| compound | symmetry | case | theory | remark | result |
|---|---|---|---|---|---|
| InAl(BO₃)₂ | R3̄ | - | DFT-HSE06 | - | electronic part of the relative permittivity (ε_el) 3.19; refractive index n 1.79; optical anisotropy Δn 0.087; normal-incidence reflectivity from ε_∞ 0.080; electronic polarisability 9.20 Å³ per formula unit |
| ScAgSSe | Cm | (010) in-plane biaxial strain of -1% | optPBE-vdW | - | atomic volume 21 Å3/atom |
| LiMg₂RuH₇ | P6₃/mmc | (101̄1) slab, outermost layer H (out of MgH₂), subsurface MgH (out of MgH₂), Li (out of LiMgH₃) and 2 H, from the bulk band edges | DFT-HSE06 | - | surface ionisation energy 6.0 eV |
| CdWF₆ | R3̄ | - | DFT (LDA) | - | calculated electronic band gap 0.8 eV |
| La₅Ga₂Bi₂ | Cmce | - | r2SCAN+rVV10 | - | Bi quadrupolar coupling constant C_Q (absolute value) 110 MHz; highest-frequency Bi NQR line 17.9 MHz |
| Pb₂SICl | P3m1 | - | r2SCAN+rVV10 | - | valence-band hole effective mass within the ab plane 1.2 mₑ; hole effective mass along c 1.3 mₑ |
| HfNi₄Li | F4̄3m | - | DFT-HSE06 | - | K_0 161 GPa |
| SrPbLaTaO₆ | Cm | - | DFT-HSE06 | - | atomic volume 15 Å3/atom |
| CuNbS₃ | Pnma | Nb-on-Cu antisite defect | r2SCAN with HSE06 band edges | further charges may be stable | number of unpaired electrons per defect of charge +3 1; number of unpaired electrons per defect of charge +1 1; number of unpaired electrons per defect of charge 0 0.00 |
| SrCa2Ag | Cmcm | - | DFT-r2SCAN | - | shear modulus G 6.8 GPa; tensile modulus 18.4 GPa; Poisson's ratio 0.35; ρ_calc 3.09 g/cm3; modulus of hydrostatic compression 20.6 GPa; universal elastic anisotropy index 3.1 |
| 2D heterostructure Sb₂Te₃/SbI₃ | - | - | HSE06 with r2SCAN's spin-orbit shift | - | calculated bandgap of SbI₃ 2.416 eV; calculated bandgap of Sb₂Te₃ 0.718 eV |
| Sr(0001)/Sr₄As₂O(101) interface | - | - | r2SCAN+rVV10 | this method failed a lab check: work of separation | work of separation (WoS) 0.68 J/m2 |
| In₂Al₃P₃As₂ | R3m | - | PET-OMAD-S (machine-learned potential) | - | lowest optical-branch frequency at the BZ center (negative for an imaginary mode) 36.35 cm-1; mean κ_lat (T = 300 K) 17.13 W m⁻¹ K⁻¹; phonon thermal conductivity κ_ph in the plane normal to c at room temperature 21.55 W m⁻¹ K⁻¹; lattice thermal conductivity in the c direction at room temperature 8.287 W m⁻¹ K⁻¹; orientation-averaged phonon thermal conductivity at room temperature for isotopically pure material 17.15 W m⁻¹ K⁻¹ |
| Rb3PdF5 | P4/mbm | electrons | HSE06 + spin-orbit coupling | The electrons are so heavy that they may hop rather than move in bands, which the calculation assumes | thermoelectric power at 600 K and a carrier density of 1e+18 cm⁻³ -801 μV K⁻¹; thermoelectric power at 600 K and a carrier density of 1e+19 cm⁻³ -603 μV K⁻¹; thermoelectric power at 600 K and a carrier density of 1e+20 cm⁻³ -404 μV K⁻¹; thermoelectric power at 600 K and a carrier density of 1e+21 cm⁻³ -198 μV K⁻¹ |
| magnesium hydroxyfluoride | Pnma | - | a hybrid's calculation of manganese's light (HSE06 ΔSCF on r2SCAN+U's structure, scaled to measurement) | - | E_em(Mn²⁺) 1.826 eV |
| strontium orthogermanate | I4/mmm | temp. 300 K | DFT-r2SCAN | - | a-axis lattice thermal conductivity 10 W m⁻¹ K⁻¹; κ_lat (b axis) 10 W m⁻¹ K⁻¹; lattice thermal conductivity along [001] 8.4 W m⁻¹ K⁻¹ |
| Zr₅InSb₂ | I4/mcm | - | DFT-r2SCAN | - | atomic volume 22 Å3/atom |
| Fr₂ZrW₃O₁₂ | C2 | H interstitial | r2SCAN with HSE06 band edges | further charges may be stable | number of unpaired electrons per defect of charge +1 0.00; number of unpaired electrons per defect of charge 0 1 |
| SnSe₅ | C2/m | - | r2SCAN+rVV10 | - | ρ_calc 5.61 g/cm3; energy above the convex hull of competing phases 102 meV/atom; energy of cohesion 2.95 eV/atom |
| AgMgUS4 | Imma | - | DFT-HSE06 | - | calculated direct band gap 1.88 eV |
| Fe3Pd3Mn2 | Pmmm | - | DFT-PBEsol | not the ground state | D(E) averaged from about 0.2 eV below to about 0.2 eV above E_F 1.046 states/eV per atom; DOS spin polarization near E_F -56.49 %; largest single-site spin moment (m_max) 3.444 μB; MAE per atom (> 0 for easy axis) -0.034 meV/atom; K_u -0.409 MJ/m³; orbital magnetic moment of the most magnetic element 0.005 μB |
| Ca2Ta2O7 | C2 | - | r2SCANh | - | calculated direct band gap 4.82 eV |
| calcium arsenide | R3̄c | - | AFQMC on cohesion (against r2SCAN) | - | change in cohesive energy on going from DFT to auxiliary-field QMC -0.20 eV/atom |
| Pr₂(HPO₃)₃·H₂O | P2₁/c | H self-interstitial, host decomposition products as atomic reservoirs | r2SCAN with HSE06 band edges | - | formation energy (E_F = E_g/2) 0.79 eV |
| SrCa₈Sb₆ | R3̄ | (101̄0) slab, outermost layer SrCa₈Sb₆, subsurface SrCa₈Sb₆ | r2SCAN+rVV10 | - | perpendicular relaxation of the outermost antimony atoms away from the slab's central plane 0.08 Å; perpendicular relaxation of the outermost strontium atoms away from the slab's central plane -0.23 Å |
| CaBr2 | R-3m | - | LDA+SOC | - | calculated direct band gap 4.175 eV |
| Sr3MnTiO7 | I4mm | - | r2SCAN+U | - | electron band mass 0.43 mₑ |
| Ba₅Se₄Te | I4/m | - | PET-OMat-S+D3(BJ) (machine-learned potential) | - | lowest optical-branch frequency at the BZ center (negative for an imaginary mode) 51.03 cm-1; mean κ_lat (T = 300 K) 4.059 W m⁻¹ K⁻¹; phonon thermal conductivity κ_ph in the plane normal to c at room temperature 3.892 W m⁻¹ K⁻¹; lattice thermal conductivity in the c direction at room temperature 4.394 W m⁻¹ K⁻¹; orientation-averaged phonon thermal conductivity at room temperature for isotopically pure material 4.106 W m⁻¹ K⁻¹ |
| zinc orthotitanate | P4₃22 | - | DFT-r2SCAN | - | electron–LO-phonon coupling constant α_e 3.07; electron polaron binding energy 237 meV; polaronic electron mass 3.7 mₑ; hole polaron coupling constant (Froehlich alpha) 3.52; hole polaron stabilization energy 273 meV; polaron mass for holes 6.6 mₑ |
| rhombohedral BTO | R3m | substitutional La on the Ba site | DFT-HSE06 | further charges may be stable | zero-phonon transition energy for hole capture by the q = 0 defect 3.60 eV; Franck-Condon shift d_FC for capture of a hole by a center of charge 0 0.98 eV; ⟨ħω⟩ (h⁺ capture, initial q = 0) 74 meV; Huang–Rhys factor S (lower bound, hole capture, q = 0) 13.3; classical energy barrier for hole capture by multiphonon emission at charge 0 1.75 eV; photoluminescence peak energy for radiative recombination of a valence-band hole with the defect in charge state 0 2.62 eV |
| FeRhS₄ | P2₁/c | - | DFT-HSE06 | - | D(E) averaged from about 0.4 eV below to about 0.4 eV above E_F 0.514 states/eV per atom |
| K₂PuBr₂Cl₄ | C2/m | - | r2SCAN+U | - | Br quadrupolar coupling constant C_Q (absolute value) 79.9 MHz; highest-frequency Br NQR line 40.0 MHz; electric field gradient V_zz at Cl 4.20 ×10²¹ V/m²; chlorine electric field gradient (EFG) asymmetry parameter 0.04; Cl quadrupolar coupling constant C_Q (absolute value) 8.29 MHz; highest-frequency Cl NQR line 4.15 MHz |